Within vdW-DF2, ScInN2 (R-3m) is found to have a calculated smallest valence-to-conduction band gap at the same k-point of 1.654 eV.
Within PBE0, GaAl₂P₂As (P3m1) (+1% biaxial strain parallel to (0001)) is found to have a calculated smallest valence-to-conduction band gap at the same k-point of 2.966 eV.
Within TASK, Cs₂NaYBr₆ (Fm3̄m) (constrained to the Cs₂NaYCl₆ lattice) is found to have a calculated smallest valence-to-conduction band gap at the same k-point of 5.665 eV.
Within PBE, B1 SrTe (at 1 GPa) is found to have a calculated smallest valence-to-conduction band gap at the same k-point of 2.471 eV. As measured, SrTe (Fm-3m) at ambient pressure has a smallest direct gap of 3.6 eV (optical spectroscopy).